Within r2SCAN, trigonal La4ZrN4 (space group P-3m1) is found to have an incompressibility of 83 GPa. Within r2SCAN, monoclinic Ba2Bi2Si4O13 (space group C2/c) is found to have an incompressibility of 67 GPa. Within r2SCAN, Pb2HgF6 (space group Immm) is found to have an incompressibility of 78 GPa. Within r2SCAN, Ta2VC3 (space group C2/m) is found to have an incompressibility of 295 GPa. When NaVSi2O6 (C2/c) is measured, the bulk modulus is 114.7 GPa (single crystal, single-crystal XRD in diamond-anvil cell to 11 GPa). Within PBE, NaVSi2O6 (space group C2/c) is found to have an incompressibility of 111 GPa. Within PET-OMat-S (machine-learned potential), monoclinic InB3As2Sb2 (space group C2) is found to have an incompressibility of 84 GPa. Within r²SCAN+rVV10, orthorhombic HgCd2Te2Se (space group Cmc2_1) is found to have an incompressibility of 45 GPa. MgNi4Ag (space group F-43m) was studied in r2SCAN, where its incompressibility equals 151 GPa. Within r2SCAN, Zr2WAl3 (space group R-3m) is found to have an incompressibility of 146 GPa. tetragonal SrCaSi (space group P4/nmm) was studied in r2SCAN, where its incompressibility equals 34 GPa. trigonal Hf2C (space group P-3m1) was studied in r2SCAN, where its incompressibility equals 147 GPa. Within r²SCAN+U, triclinic Cu12Si12O37 (space group P1) is found to have an incompressibility of 88 GPa. hexagonal Mg3RhPd2In3 (space group P-62m) was studied in r2SCAN, where its incompressibility equals 88 GPa. rhombohedral La4Ni2InB6 (space group R-3m) was studied in r2SCAN, where its incompressibility equals 88 GPa. CaBi2O4 (space group C2/c) was studied in r2SCAN, where its incompressibility equals 32 GPa. rhombohedral La2PSe (space group R-3m) was studied in r²SCAN+rVV10, where its incompressibility equals 77 GPa. Within r²SCAN+rVV10, rhombohedral CsK2Au3Bi2 (space group R-3m) is found to have an incompressibility of 23 GPa. Within r²SCAN+rVV10, monoclinic Ba2InGa2As4 (space group C2/m) is found to have an incompressibility of 48 GPa. Ba3Sr2CaS6 (space group C2/m) was studied in r²SCAN+rVV10, where its incompressibility equals 51 GPa. rhombohedral Sb2TeSe2 (space group R3m) was studied in r²SCAN+rVV10, where its incompressibility equals 34 GPa. monoclinic Sc6AgC3 (space group P2_1/m) was studied in r2SCAN, where its incompressibility equals 99 GPa. Within r²SCAN+U, CaMnGeO4 (space group Pnma) is found to have an incompressibility of 104 GPa. Sc3GaC (space group Pm-3m) was studied in r2SCAN, where its incompressibility equals 108 GPa. Within PET-MAD-S 1.6 (machine-learned potential), rhombohedral Pb3SnSe2Te2 (space group R3m) is found to have an incompressibility of 43 GPa.